First-principles data

r2SCAN run on Au6PdMg5 [Immm] finished: states at the Fermi level per eV per atom of its element (Pd 4d) = 0.27, states at the Fermi level per eV per atom of its element (Au 5d) = 0.053
HISS run on Ni2AgCu5 [C2/m], +1% biaxial strain in the (010) plane finished: computed band gap = 0.0 eV
r²SCAN+rVV10 run on GaN(11-20) (P63mc)/BiNbO4(010) (Pnna) finished: work of separation = 1.17 J/m², shortest distance across = 1.99 Å, interface dipole = 2.14 eV
EAM (force field) run on MoW2Ta3 [P3m1] finished: bulk modulus = 238 GPa
r²SCAN+rVV10 run on MnTlSbSe3 [P21/m], 121Sb nuclear gamma resonance (NGR) spectrum finished: isomer shift against InSb (Sb) = -7.30 mm/s, quadrupole coupling (Sb) = 3.83 mm/s, field gradient Vzz (Sb) = -8.74 ×10²¹ V/m², field gradient's asymmetry (Sb) = 0.02
r²SCAN+rVV10 and r²SCAN run on BaAgAs [P63/mmc] finished: mean longitudinal polar phonon = 18 meV
r²SCAN+rVV10 run on CdCaBaSb2 [Cmc21] (remark: without LO-TO splitting) finished: top optical phonon = 219 cm⁻¹
r²SCAN+U run on Cr3Ca2O8 [P-1], temp. 300 K finished: median free path (heat carriers) = 43 nm, median speed (heat carriers) = 4.0 km/s, median lifetime (heat carriers) = 10 ps
r²SCAN+U run on CsCoF4 [I4/mcm] finished: nearest neighbours (Co–F) = 1.82 Å, nearest neighbours (Cs–F) = 2.90 Å
r2SCAN run on Ag4CuCa5 [P4/mmm] finished: interband ε2 (3 eV) = 4.5, interband ε2 (5 eV) = 2.7
r²SCAN+rVV10 with HSE06 band edges run on AgAuCl4 (silver tetrachloroaurate) [C2/c], Sr_{Ag}, at the chemical potentials of the host's decomposition phases (remark: further charges may be stable) finished: formation energy with Fermi level in mid gap = 0.64 eV
PBEsol run on VZn3 [P63/mmc] finished: density of states within about 0.2 eV of the Fermi level = 0.707 states/eV per atom, largest spin moment on one atom = 0.788 μB
r2SCAN run on Zn2NiBa2 [R-3m] finished: volume = 30 Å³ per atom
r²SCAN with HSE06 band edges run on brownmillerite-type In2Sr2O5 finished: p type limit above valence band = 0.18 eV, n type limit below conduction band = -0.48 eV
r²SCAN with HSE06 band edges run on BeZn2O3 [Imm2], Cl_{O}, Wyckoff position 2b at (0, 0.5, 0.3) (remark: further charges may be stable) finished: transition level above valence band (+1/0) = 3.52 eV, transition level below conduction band (+1/0) = 0.06 eV
r2SCAN run on AlZn2Y3 [P-3m1] finished: resistivity times mean free path along worst axis = 20.3 ×10⁻¹⁶ Ω m²
r²SCAN+U run on β-Fe2O5P [I41/amd] finished: volume = 11 Å³ per atom [experiment: volume = 11.08 Å³/atom (293 K, diffraction)]
r2SCAN run on NiSc3C4 [Immm] finished: electrons per atom (filled shells, Sc 3d) = 1.8, band centre from the Fermi level (filled shells, Sc 3d) = -3.06 eV, electrons per atom (filled shells, Ni 3d) = 8.6, band centre from the Fermi level (filled shells, Ni 3d) = -2.75 eV, electrons per atom (filled shells, C 2p) = 3.4, band centre from the Fermi level (filled shells, C 2p) = -4.47 eV
r²SCAN+rVV10 run on SnMgCu2Te4 [Pmn21] finished: energy above hull = 35 meV/atom, cohesive energy = 3.29 eV/atom, density = 5.49 g/cm³, formation energy with spin-orbit coupling = -0.341 eV/atom
r²SCAN+rVV10 run on CrInTe2 [R3m] finished: states at Fermi level with spin-orbit coupling = 0.24 per eV per atom
LDA run on In2CuPSe2 [I-4m2], (100) slab, 10.3 Å slab (remark: doubtful: it includes the strain energy of another functional's geometry) finished: surface energy = 0.7 J/m²
r²SCAN+U run on CoNiYO4 [I-4m2] finished: density = 5.46 g/cm³, energy above competing phases = 230 meV/atom
r²SCAN+rVV10 run on HgBrF5 [C2/c] finished: energy of formation = -1.2 eV per atom
PBEsol run on Al3GaN3P [Amm2] finished: elastic Debye temperature = 668.4 K